First-principles data

Task: estimate the r²SCAN result for ordered Mg0.5Cd0.5Te [I-42d, no. 122].
Answer: bulk modulus 39 GPa

Q: What does r2SCAN+rVV10 give for C7H5NO5 [P-1, no. 2]?
A: The formation energy relative to the convex hull is 349 meV per atom, the cohesive energy is 5.12 eV per atom and the theoretical density is 1.79 g/cm³.

Q: What does r²SCAN give for Sr2Cu4Sb3As [P-4m2, no. 115]?
A: The NN Cu–Sb separation is 2.58 angstrom, the NN Cu–As separation is 2.60 angstrom and the NN Sr–Sb separation is 3.41 angstrom.

Q: What does MACE-MPA-0 (machine-learned potential) give for ordered TiTa0.5Nb0.5 [P2_1/m, no. 11] (2:2 superlattice) (remark: doubtful: it relaxed to a cell whose proportions differ from the given one's by over 8%)?
A: The G_Hill is 25.65 GPa, the VRH Young's modulus is 72.31 GPa, the Poisson's ratio (Voigt–Reuss–Hill average) is 0.409, the longitudinal acoustic velocity (polycrystalline average) is 4.393 km/s, the polycrystalline transverse sound velocity is 1.722 km/s and the Debye temperature ΘD from the average sound velocity is 222.8 K.

Q: What does r²SCAN give for Y2PtCu [Pmn21]?
A: The elastic stiffness constant C44 is 28.0 GPa, the elastic stiffness constant C55 is 37.8 GPa and the elastic stiffness constant C66 is 35.0 GPa.

Task: estimate the r²SCAN result for Sr8ZnGa2 [C2/m].
Answer: product of resistivity and electron mean free path along the least favourable axis 98.3 ×10⁻¹⁶ Ω m² and spin polarization of the current 42 %

Task: estimate the GAM result for PtGeS [P213].
Answer: directionally averaged hole effective mass (harmonic mean) 0.384 m_0

Task: estimate the LDA result for Mo6GeSi2 [P-62m].
Answer: theoretical band-gap energy 0.0 eV

Task: estimate the PBEsol result for Ti4AlC3 [P6_3/mmc, no. 194].
Answer: room-temperature resistivity 17 μΩ cm

Q: What does r2SCAN+rVV10 give for SnS2(0001) covered by Ta(110) (remark: this method failed a lab check: work of separation)?
A: The work of separation (WoS) is 3.74 J/m2.

Task: estimate the r²SCAN result for MgHf2Rh3 [P4/mmm, no. 123].
Answer: total DOS at the Fermi energy calculated with SOC 0.48 per eV per atom and cohesive energy with SOC 5.82 eV per atom

Q: What does r²SCAN give for Ni2GaSeS2 [P1, no. 1]?
A: The rigidity modulus is 29.5 GPa, the E-modulus is 77.8 GPa, the lateral contraction ratio ν is 0.32, the theoretical density is 4.89 g/cm³, the inverse volume compressibility is 71.2 GPa and the universal anisotropy is 1.7.

Q: What does LDA give for a BaCuSn(010) slab [C2/m, no. 12] (8.7 Å thick film)?
A: The density of states within about 0.2 eV of the Fermi energy is 0.523 states/eV per atom.

Q: What does LDA give for foordite (SnNb2O6)?
A: The theoretical band-gap energy is 1.6 eV.
As measured, it has an optical gap of 2.33 eV (roughly, with about 2.45 eV in most powders from a flux, at an unstated temperature, by diffuse reflectance).

Task: estimate the PBEsol result for HfFeIrIn [F-43m, no. 216].
Answer: min. optical phonon freq. at Γ (imag. as negative) 160.0 cm⁻¹

Q: What does r²SCAN give for TaNiRuIr [Pmmm]?
A: The rigidity modulus is 158 GPa, the E-modulus is 401 GPa, the lateral contraction ratio ν is 0.27, the theoretical density is 16 g/cm³, the inverse volume compressibility is 295 GPa and the universal anisotropy is 0.56.